1. triclinic barium hexafluoroarsenate (space group P1): r2SCAN (remark: signs depend on the cell's orientation) second-order non-linear optical coefficient d13 0.01 pm/V, second-order non-linear optical coefficient d11 0.01 pm/V, second-order non-linear optical coefficient d31 0.01 pm/V, second-order non-linear optical coefficient d12 0.00 pm/V
2. ferruccite (sodium tetrafluoroborate) (space group Cmcm), electrons as charge carriers: HSE06 + SOC maximum S²σ/τ at room temperature 3.3 ×10¹⁰ W/(m K² s), maximum S²σ/τ at 600 K 9.3 ×10¹⁰ W/(m K² s), maximum S²σ/τ at 900 K 17 ×10¹⁰ W/(m K² s)
3. TmFe2Si2(001) surface (space group I4/mmm, tetragonal), terminated by a half layer of Tm over Si: r2SCAN isotropic part of the surface stress tensor (positive for tension) 1.8 N/m
4. triclinic TiSn<sub>4</sub>O<sub>10</sub> (space group P-1): r2SCAN elastic modulus c<sub>11</sub> 265 GPa, elastic modulus c<sub>12</sub> 172 GPa, elastic modulus c<sub>13</sub> 163 GPa, elastic modulus c<sub>22</sub> 320 GPa, elastic modulus c<sub>23</sub> 149 GPa, elastic modulus c<sub>33</sub> 390 GPa
5. orthorhombic NaNd<sub>2</sub>CuS<sub>4</sub> (space group Cmcm): r2SCAN (remark: 4f levels left out) ΔE<sub>hull</sub> 31 meV atom⁻¹, mass density 4.43 g/cc
6. monoclinic Al<sub>7</sub>BN<sub>8</sub> (space group Cm), beryllium replacing boron (Be<sub>B</sub>): r2SCAN with HSE06 band edges (remark: further charges may be stable) emission FWHM at room temperature for electron capture in charge state 0 0.68 eV
7. orthorhombic YFeAl (space group Imma): r2SCAN incompressibility 82 GPa
8. orthorhombic LuMn<sub>2</sub>O<sub>5</sub> (space group Pbam): r2SCAN+U atomic volume 10.7 Å3/atom; vs measured: volume = 10.65 Å³/atom (diffraction)
9. rhombohedral CuNi<sub>2</sub>AsO<sub>6</sub> (space group R3): HSE06 high-frequency dielectric constant 9.86, refractive index (RI) 3.14, optical birefringence 0.297, reflectance R (hν < E<sub>g</sub>) 0.267, electronic part of the polarisability (α<sub>el</sub>) 17.1 Å³ per formula unit
10. rhombohedral CaScMg<sub>2</sub>Pd<sub>4</sub> (space group R-3m): r2SCAN mean Bader effective charge Q<sub>B</sub> of Ca 1.33 e, mean Bader effective charge Q<sub>B</sub> of Sc 1.64 e, mean Bader effective charge Q<sub>B</sub> of Mg 1.54 e, mean Bader effective charge Q<sub>B</sub> of Pd -1.51 e
11. KLuPo2 (space group P63/mmc): r2SCAN+rVV10 calculated minimum vertical gap between the valence and conduction bands 1.96 eV, calculated band gap with SOC 0.60 eV
12. Cs2LiPa2Se6 (space group C2/m): r2SCAN+rVV10 magnitude of m<sub>s</sub>(Pa) with SOC 0.41 Bohr magnetons, net spin magnetic moment including spin–orbit interaction 0.88 μB per formula unit
13. tetragonal Mn<sub>6</sub>Al<sub>9</sub>Si (space group P4/mmm): r2SCAN mass density 4.50 g/cc, cohesive energy of the solid 3.77 eV/atom, electronic DOS g(E<sub>F</sub>) 0.331 per eV per atom
14. Nb2Rh3Pt (space group Cmmm): r2SCAN dip position in the reflection spectrum 460 nm, dip reflectance 60 %
15. In4NSbAs2 (space group Pmm2): PBEsol largest normal-mode wavenumber at the simulation cell's Brillouin-zone center 473.4 cm-1, mixing energy relative to In<sub>4</sub>NSb<sub>3</sub> and In<sub>4</sub>NAs<sub>3</sub> in the Pmm2 structure -4.675 meV atom⁻¹
16. P6422 TaSi2(10-11) on P63/mmc Ru(0001), fit 2: r2SCAN+rVV10 work of separation 4.52 J/m^2, closest atomic contact across the interface 2.30 angstrom, ΔΦ (TaSi<sub>2</sub> relative to Ru) -0.0825 eV